Compound; Symmetry; System; Functional; Remark; Result; experiment
LaAl3Si2; No. 191; -; r²SCAN; -; "volume-specific absorption cross-section σ_abs/V of a small sphere in H₂O (400–700 nm) 9.7 μm²/μm³; volume-specific absorption cross-section σ_abs/V of a small sphere in H₂O (700–1350 nm) 3.4 μm²/μm³"; -
Sc5NbRu8In2; No. 10; -; N12; -; D(E) averaged from about 0.4 eV below to about 0.4 eV above EF 0.789 states/eV per atom; -
LiYbO2; No. 141; -; HSE; -; calculated minimum direct band gap 4.82 eV; -
Ra2VBr6; No. 14; -; r²SCAN+U+rVV10; -; "mh* along b 26 mₑ; hole mass along the a-axis 29 mₑ"; -
Ca2Ir4ZnP3; No. 115; -; r²SCAN; -; "volume-specific absorption cross-section σ_abs/V of a small sphere in H₂O (400–700 nm) 16 μm²/μm³; volume-specific absorption cross-section σ_abs/V of a small sphere in H₂O (700–1350 nm) 4.5 μm²/μm³"; -
CrNiPt6; No. 123; -; r²SCAN; -; "Cr spin moment magnitude (with SOC) 3.13 Bohr magnetons; Ni spin moment magnitude (with SOC) 1.00 Bohr magnetons"; -
CuPd2PtO6; No. 65; -; r²SCAN; -; "magnetic moment at the Cu site 0.60 Bohr magnetons; magnetic moment at the Pd site -0.03 Bohr magnetons; magnetic moment at the Pt site 0.04 Bohr magnetons"; -
ZnBe4S5; No. 4; -; r²SCAN; -; volume per atom 15.4 Å³/atom; -
Sc6Pt5Ag; No. 71; -; r²SCAN; -; "optical reflectivity R at 450 nm 20 %; optical reflectivity R at 550 nm 45 %; optical reflectivity R at 633 nm 62 %; optical reflectivity R at 650 nm 65 %"; -
Zr8N5; P-4m2; -; r²SCAN; -; "critical temperature for superconductivity with Coulomb parameter μ* = 0.10 1.0 K; critical temperature for superconductivity with Coulomb parameter μ* = 0.16 0.14 K"; -
YBiO3; No. 15; tin dopant on a bismuth site, 1/8 substitution; LDA; doubtful: it includes the strain energy of another functional's geometry; substitution energy E_sub 0.18 eV; -
BaAl2O4; No. 62; -; r²SCAN; -; "effective mass of holes in the c direction 3.5 mₑ; hole mass along the a-axis 3.9 mₑ; mh* along b 7.3 mₑ"; -
Rb2ZnGe2O6; No. 20; -; r²SCAN; -; "rubidium electric field gradient (Vzz) 4.93 ×10²¹ V/m²; (Vxx − Vyy)/Vzz at the Rb site 0.56; magnitude of CQ(Rb) 15.9 MHz; highest NQR transition frequency for Rb 8.35 MHz; zinc electric field gradient (Vzz) 2.63 ×10²¹ V/m²; (Vxx − Vyy)/Vzz at the Zn site 0.38"; -
Ag3SeS; No. 12; -; r²SCAN; -; volume per atom 21.8 Å³/atom; -
AgAlS2(110) on top of CaSnF6(01-12); -; -; r²SCAN+rVV10 with HSE06 band edges; -; "VBO (AgAlS2 − CaSnF6) 4.86 eV; CBO (AgAlS2 − CaSnF6) 0.08 eV"; -
Y2NiIrZn; No. 44; -; r²SCAN; -; "zinc electric field gradient (Vzz) 9.26 ×10²¹ V/m²; (Vxx − Vyy)/Vzz at the Zn site 0.49; magnitude of CQ(Zn) 27.3 MHz; highest NQR transition frequency for Zn 7.85 MHz"; -
Si5GeSb8; No. 9; -; LDA; doubtful: it includes the strain energy of another functional's geometry; ΔHf 0.33 eV atom⁻¹; -
La4Ni3Sn8; No. 25; -; r²SCAN; -; B0 73 GPa; -
Pm-3m LaPd3(111) on Im-3m W(111); -; -; r²SCAN+rVV10; -; "W_sep 3.34 J/m²; d_min (film–substrate) 2.60 angstrom; contact potential difference Φ(LaPd3) − Φ(W) -0.580 eV"; -
InNbO4; No. 30; +2.4% biaxial (001) strain at constant perpendicular cell length; GGA-PBEsol; -; "strain energy 16.40 meV atom⁻¹; average in-plane normal stress (+ tensile, − compressive) 8.580 GPa"; -
CaLaNi6Pd2B2; No. 191; -; r²SCAN; -; N(EF) 0.24 per eV per atom; -
MoTeS on MoTe2; -; -; r²SCAN+rVV10 with HSE06 band edges; -; CBO (MoTeS − MoTe2) -0.885 eV; -
Cs2PuS3; P21/m; -; r²SCAN+rVV10 shifted to the HSE06 gap; -; "calculated absorption onset energy minus bandgap 0.03 eV; direct contribution to the absorption coefficient at 589 nm 7.2 per μm; theoretical maximum power conversion efficiency of a 0.5 μm thick solar cell from direct absorption 29.3 %"; -
In2C3N6; No. 12; -; r²SCAN; -; lowest zone-center optical phonon frequency (negative if imaginary) 72.83 cm-1; -
RbLiLa2O4; No. 63; -; r²SCAN; -; "electron occupation of the 2p subshell per oxygen atom 4.9; normalized first moment of the occupied O 2p projected density of states about the VBM -1.05 eV"; -
SrCa4CdSe6; No. 12; (010) biaxial strain, ε = -3.6%; r²SCAN+SOC; -; volume per atom 25.3 Å³/atom; -
BaYAlS4; No. 11; -; r²SCAN+rVV10; -; "mh* along b 0.35 mₑ; hole effective mass along a direction 16° from [101] 4.2 mₑ; effective hole mass mh parallel to [10−1] 6.4 mₑ"; -
K2C4O2S2·2H2O; No. 14; -; r²SCAN+rVV10; -; "m*_DOS (electrons) 2.1 mₑ; effective DOS Nc (T = 300 K) 7.5e+19 cm⁻³; ΔE to next CB 0.32 eV; hole effective mass mh* 0.91 mₑ; valence-band density-of-states effective mass 1.6 mₑ; effective DOS Nv (T = 300 K) 4.9e+19 cm⁻³"; -
PbTiO3; No. 11; -; r²SCAN+rVV10; "has imaginary modes; without LO-TO splitting"; highest Γ-point phonon frequency 726 cm-1; PbTiO3 (tetragonal perovskite, P4mm): highest zone-centre phonon = 626.8 cm⁻¹ (ceramic, 300 K, unpolarised Raman)
K2TiSi3O9; No. 146; -; HSE; -; calculated energy gap 5.34 eV; -
W7Mo; No. 166; -; r²SCAN; -; B0 314 GPa; -
ZnHg2SSe2; No. 156; -; PET-OMat-S (machine-learned potential); -; ΔHf -0.13 eV atom⁻¹; -